Within TM, BaMnGe (space group P4/nmm) ((100) biaxial strain, ε$_{∥}$ = -3%, ε$_{⊥}$ = 0) is found to have a density of states N(E) averaged over approximately E$_{F}$ ± 0.2 eV of 0.920 states/eV per atom, a spin polarization near the Fermi level of -32.03 % and a largest on-site spin moment of 3.590 μB. Experimentally, unstrained BaMnGe (P4/nmm) has an ordered moment of 3.7 μB (powder, for Mn, neutron diffraction).

In2MoO6 (space group P42/mnm) (temperature: 300) was studied in HSE06, where its lattice thermal conductivity along the most conductive direction at 300 K from the Boltzmann transport equation with HSE06 equals 6.00 W m⁻¹ K⁻¹, its directionally averaged lattice thermal conductivity κ$_{L}$ of the isotopically pure crystal at 300 K from the HSE06 phonon BTE equals 5.89 W m⁻¹ K⁻¹, its four-phonon scattering fraction for heat-carrying phonons at 300 K (BTE, HSE06) equals 9.7 %, its Λ at κ$_{cum}$/κ$_{L}$ = 0.5 (HSE06 phonon BTE, 300 K) equals 14.3 nm, its a-axis lattice thermal conductivity at 300 K (BTE, HSE06) equals 6.00 W m⁻¹ K⁻¹ and its b-axis lattice thermal conductivity at 300 K (HSE06, phonon BTE) equals 6.00 W m⁻¹ K⁻¹.

AgLa3N3 (space group No. 123) was studied in r2SCAN, where its real part of the dielectric constant at a wavelength of 633 nm equals 5.3 and its imaginary part of the dielectric function at 633 nm equals 4.3.

Ba$_{2}$Zn$_{3}$Al (space group Cm) was studied in r2SCAN, where its ρ × λ (worst axis) equals 32.4 ×10⁻¹⁶ Ω m².

Within PET-OMat-S (machine-learned potential), CsFe2Bi2 (space group I4/mmm) is found to have an atomic volume of 27.0 Å^3/atom.

Within r²SCAN+rVV10, Im-3m W(110) on C2/m AlNbO4(001) is found to have a minimum distance across the interface d$_{min}$ of 2.08 angstrom and an interface dipole (ID) of 1.00 eV.

Within HSE06, interfacial Y_Ni in NiSi(100)/Si(111) (1.3×10¹⁴ atoms/cm²) (remark: another sort of site lies lower; a lone dopant may differ; an idealized interface; the same calculation in r2SCAN failed its lab check) is found to have an n-type Schottky barrier Φ$_{Bn}$ of 0.37 eV and a hole Schottky barrier height of 0.78 eV.

La$_{6}$CoRhIn$_{2}$ (space group P$\bar{1}$) was studied in r2SCAN, where its zz component of the Co electric-field-gradient tensor in its principal axis system equals -8.52 ×10²¹ V/m², its η of the EFG at Co equals 0.04, its Co NQCC (absolute value) equals 86.5 MHz, its highest zero-field quadrupole resonance frequency of the Co nuclei equals 18.5 MHz, its zz component of the Rh electric-field-gradient tensor in its principal axis system equals 1.92 ×10²¹ V/m² and its η of the EFG at Rh equals 0.36.

Within r2SCAN, Ca$_{2}$Au$_{3}$Sb (space group Pmm2) is found to have a formation energy of -0.79 eV atom⁻¹.

Ag3PuBr8 (space group R-3m) was studied in r²SCAN+rVV10, where its density of states at the Fermi level with spin-orbit coupling equals 0.65 per eV per atom.

LaBi2O4Cl (space group P4/mmm) (temperature: 300, mass of: Cl, mass: 126.9) was studied in Boltzmann equation in r²SCAN+rVV10, with Cl's mass set to 126.9, where its wave-like tunneling fraction of the lattice thermal conductivity at 300 K from the Boltzmann transport equation in r2SCAN with the mass of one element altered equals 3.79 %, its four-phonon contribution to the total scattering rate of heat-carrying phonons at 300 K with one element's mass modified (BTE, r2SCAN) equals 13.3 %, its phonon MFP at 50% κ$_{L}$ accumulation at 300 K from the r2SCAN BTE with the atomic mass of one element modified equals 13.7 nm, its κ$_{ph}$,a (300 K, r2SCAN BTE, modified mass for one atomic species) equals 7.38 W m⁻¹ K⁻¹, its b-axis lattice thermal conductivity at 300 K (BTE, r2SCAN) with the atomic mass of one element changed equals 7.38 W m⁻¹ K⁻¹ and its κ$_{L}$ along c at 300 K (r2SCAN BTE, mass of one atomic species changed) equals 1.66 W m⁻¹ K⁻¹.

Within r2SCAN, Al$_{2}$AsS$_{4}$ (space group P4/nnc) is found to have an electron DOS mass m$_{de}$ of 5.9 m0, an effective density of states for electrons at T = 300 K of 3.6e+20 cm^-3, an energy distance from the lowest conduction band to the next of 0.00 eV, a hole eff. mass of 2.9 m0, a hole DOS effective mass of 6.6 m0 and an effective valence band density of states (300 K) of 4.3e+20 cm^-3.

Within r2SCAN, NiCuSi (space group P21/m) is found to have an occupation n_3d per Ni atom of 8.9, a centroid of the occupied Ni 3d PDOS (E$_{F}$ = 0) of -2.65 eV, an occupation n_3d per Cu atom of 9.7, a centroid of the occupied Cu 3d PDOS (E$_{F}$ = 0) of -3.85 eV, an occupation n_3p per Si atom of 3.1 and a centroid of the occupied Si 3p PDOS (E$_{F}$ = 0) of -4.59 eV.

tetragonal yttrium dicarbide ([100]–[001] shear strain: +3.6%) was studied in r2SCAN, where its mean nearest-neighbour distance equals 1.677 angstrom, its minimum distance from Y to its nearest neighbors equals 2.447 angstrom and its maximum first-shell Y–neighbour separation r$_{max}$ equals 2.700 angstrom.

wurtz-stannite Cu$_{2}$MnSiS$_{4}$ (at a temperature of 600 K) was studied in r2SCAN, where its cubic-to-harmonic force ratio in percent at classical thermal displacements equals 29, its four-phonon share of heat-carrying phonon scattering in per cent equals 22 and its tunnelling contribution as a percentage of thermal conductivity equals 11.

Within r2SCAN, barium fluorosilicate (space group Fm$\bar{3}$m) is found to have an electron DOS mass m$_{de}$ of 0.64 m0, an effective density of states for electrons at T = 300 K of 1.3e+19 cm^-3, an energy distance from the lowest conduction band to the next of 1.55 eV, a hole eff. mass of 16 m0, a hole DOS effective mass of 41 m0 and an effective valence band density of states (300 K) of 6.5e+21 cm^-3.

Within r2SCAN, neutral antisite gallium on the palladium sublattice (Ga$_{\mathrm{Pd}}$) in PdNi$_{3}$Ga$_{3}$Al (space group R3) (simulation box of 32 atoms) is found to have an average outward breathing displacement of the defect's nearest neighbours of -0.003 angstrom and a maximum displacement of a host atom from its unrelaxed position of 0.104 angstrom.

Within r2SCAN, Au$_{2}$ZrSn (space group P4/mmm) is found to have an imaginary dielectric function ε$_{2}$ (interband only) at 3 eV of 15 and an imaginary dielectric function ε$_{2}$ (interband only) at 5 eV of 11.

TaNiCo (space group P6$_{3}$/mmc) (fixed TaIrCo cell) was studied in WC, where its net spin moment equals 0.00 μB/atom.

Mn on amorphous ZrO2 was studied in r²SCAN with HSE06 band edges (remark: a learned potential made the glass; doubtful), where its p-type barrier height equals 3.71 eV.

CaLa$_{3}$N$_{4}$ (space group Pm$\bar{3}$m) was studied in r2SCAN, where its occupation n_5d per La atom equals 1.6, its centroid of the occupied La 5d PDOS (E$_{F}$ = 0) equals -1.66 eV, its occupation n_4f per La atom equals 0.2, its centroid of the occupied La 4f PDOS (E$_{F}$ = 0) equals -1.05 eV, its occupation n_2p per N atom equals 4.1 and its centroid of the occupied N 2p PDOS (E$_{F}$ = 0) equals -1.18 eV.

LaCuAs (space group P63/mmc) was studied in r2SCAN, where its mean ε2 over 800–2500 nm (interband only, no Drude term) equals 5.6.

An aluminum-site vacancy (V$_{\mathrm{Al}}$) in In$_{2}$AlN$_{3}$ (space group Cmc2$_{1}$) was studied in r²SCAN with HSE06 band edges (remark: further charges may be stable), where its E$_{ZPL}$ (hole capture, initial charge +2) equals 1.11 eV, its relaxation energy for hole capture in charge state +2 equals 0.67 eV, its mean phonon energy ħω for hole capture at q = +2 equals 69 meV, its Huang–Rhys factor S (lower bound, hole capture, q = +2) equals 9.7 and its classical barrier height E$_{b}$ for nonradiative h⁺ capture at q = +2 equals 0.07 eV.

Within PBEsol+DMFT, VSn$_{4}$S$_{3}$Se$_{7}$ (space group P3m1) is found to have a long-time d-shell moment in the paramagnet (maximum over sites) of 1.500 μB and a largest instantaneous d-shell magnetic moment of 2.164 μB.